Computed values

Task: estimate the r2SCAN result for Zr10In3Bi3 [P-62m].
Answer: stiffness coefficient c11 175 GPa, stiffness coefficient c12 103 GPa, stiffness coefficient c13 45.5 GPa, stiffness coefficient c33 201 GPa and stiffness coefficient c44 41.6 GPa

Task: estimate the r²SCAN+rVV10 result for C11H13N5O4S [P-1].
Answer: main component Vzz of the EFG tensor at S 6.79 ×10²¹ V/m², asymmetry parameter of the electric field gradient at S 0.52, S NQCC (absolute value) 11.4 MHz and highest ν_NQR(S) 5.95 MHz

Q: What does r²SCAN+U give for Co2(AsO4)Cl [P21/m] (calculated at 300 K)?
A: The a-axis lattice thermal conductivity is 4.6 W/mK, the LTC along the b-axis is 4.9 W/mK and the lattice part of the thermal conductivity along c is 2.8 W/mK.

Task: estimate the RPBE result for GdB6 (gadolinium hexaboride) [Pm-3m].
Answer: isotropic modulus of rigidity 93.0 GPa, E_iso 234 GPa, isotropic Poisson's ratio 0.258, stiffness matrix element C11 444 GPa, stiffness matrix element C12 19.4 GPa and stiffness matrix element C13 19.4 GPa
Experiment gives it a Young's modulus of 209 GPa (polycrystal, 96.7% dense), a C11 of 467 GPa (single crystal, 200 K, ultrasonic) and a C12 of 51 GPa (single crystal, 200 K, ultrasonic).

Q: What does r²SCAN with spin–orbit coupling give for hole carriers in BaTaVO6 [P3]?
A: The peak thermoelectric power factor per relaxation time at 300 K is 14 ×10¹⁰ W/(m K² s), the peak thermoelectric power factor per relaxation time at 600 K is 26 ×10¹⁰ W/(m K² s) and the peak thermoelectric power factor per relaxation time at 900 K is 28 ×10¹⁰ W/(m K² s).

Q: What does r2SCAN give for SrSbF5 [Pbcm]?
A: The B/G is 2.11, the speed of sound (longitudinal) is 3.94 km/s, the speed of sound (transverse waves) is 2.13 km/s, the mean sound speed is 2.37 km/s, the Debye temp. is 283 K and the κ_min is 0.73 W/mK.

Task: estimate the r2SCAN result for Nb2TaSiGe5 [C2] (under biaxial strain of +1.2% in the (001) plane).
Answer: distance from Nb to its farthest first-shell neighbor 2.928 angstrom and ε⊥ (normal to the (001) plane) -0.387 %

Q: What does HISS give for a sheet of ZnPS3 [P-1] (1 layer)?
A: The E_vac − E_VBM is 7.53 eV.

Q: What does LDA give for NbMo3Se5Te3 [P3m1] (remark: doubtful: it includes the strain energy of another functional's geometry)?
A: The formation energy per atom is -0.55 eV per atom.

Task: estimate the r2SCAN result for Au2Pt [Immm].
Answer: minimum optical phonon frequency ω_min at the Γ point (imaginary modes negative) 78.83 cm⁻¹, electron-phonon coupling strength λ 0.129 and electron MFP at 300 K 36.86 nm

Task: estimate the r²SCAN+U result for SrV4O9 [P4/n] (calculated at 300 K).
Answer: frequency ω at which the normalized cumulative κL reaches 50% 59 cm⁻¹ and frequency ω at which the normalized cumulative κL reaches 90% 253 cm⁻¹

Q: What does HSE06 with spin–orbit coupling give for an Al0.5625Ga0.4375As0.4375P0.5625/In0.25Al0.75As0.875P0.125 heterostructure, strained to GaAs (001)?
A: The conduction band discontinuity ΔEc (positive if higher in In0.25Al0.75As0.875P0.125) is 0.089 eV, the valence band discontinuity ΔEv (positive if higher in Al0.5625Ga0.4375As0.4375P0.5625) is -0.115 eV, the computed bandgap of Al0.5625Ga0.4375As0.4375P0.5625 is 1.858 eV and the computed bandgap of In0.25Al0.75As0.875P0.125 is 1.832 eV.

Task: estimate the r2SCAN result for Zr6PdAl [I4/mmm].
Answer: interband ε2 at 0.5 eV 91, interband ε2 at 0.75 eV 59, interband ε2 at 1 eV 50, interband ε2 at 1.25 eV 39, interband ε2 at 1.5 eV 31 and interband ε2 at 2 eV 23

Q: What does optB86b-vdW give for BeCd3S2Te2 [R3m] (remark: doubtful: the gap is so narrow that the bands may be crossed or inverted)?
A: The computed band gap is 0.08 eV.

Task: estimate the LDA result for Ir2Co7Ni [P3m1] (at a pressure of 10 GPa).
Answer: average DOS within approximately ±0.2 eV of the Fermi level 1.151 states/eV per atom, degree of spin polarisation around EF -6.63 % and largest single-site spin moment (m_max) 1.572 μ_B

Q: What does GAM give for ZnSiN2 (zinc silicon nitride) [I-42d] (under biaxial strain of -2% in the (110) plane)?
A: The mean high-frequency relative permittivity is 4.812 and the directionally averaged long-wavelength refractive index is 2.194.
Experiment gives ZnSiN2 (Pna21) a refractive index of 2.205 (film, at 676.4 nm, along c, TE max guided mode, assumed to be n_z).

Task: estimate the HSE06 result for TiTa2V3C3 [P3m1].
Answer: average DOS within approximately ±0.4 eV of the Fermi level 0.368 states/eV per atom

Task: estimate the r2SCAN result for Li3AmO4 [I4/mmm].
Answer: average Bader volume of Li 3.1 Å³, average Bader volume of Am 14.2 Å³ and average Bader volume of O 14.4 Å³

Q: What does r2SCAN give for Sr2AgZn3Si4 [P-4m2]?
A: The CIE L* is 73, the a* (CIELAB colour) is 3, the CIE b* is -6 and the CIELAB chroma C* is 7.

Task: estimate the r²SCAN and r²SCAN+rVV10 result for MgHgTe2 [Pmn21].
Answer: index of refraction for a-polarized light 2.887, n (E ∥ b) 2.750 and refractive index for light polarized along the c axis 2.759

Task: estimate the HSE06 result for NbMoW4CN5 [Pm].
Answer: average DOS within approximately ±0.4 eV of the Fermi level 0.303 states/eV per atom

Q: What does r2SCAN give for NbMoAs2 [Imm2] (superlattice, 1/1 stacking)?
A: The bulk modulus is 184 GPa.

Task: estimate the r2SCAN result for Sr2Ag3InAl4 [P-4m2].
Answer: spectral reflectance R(λ) at 450 nm 47 %, spectral reflectance R(λ) at 550 nm 63 %, spectral reflectance R(λ) at 633 nm 64 % and spectral reflectance R(λ) at 650 nm 63 %

Task: estimate the r2SCAN result for Sr3Ga3Ge2NbO14 [P321].
Answer: computed smallest valence-to-conduction band separation at the same k-point 4.12 eV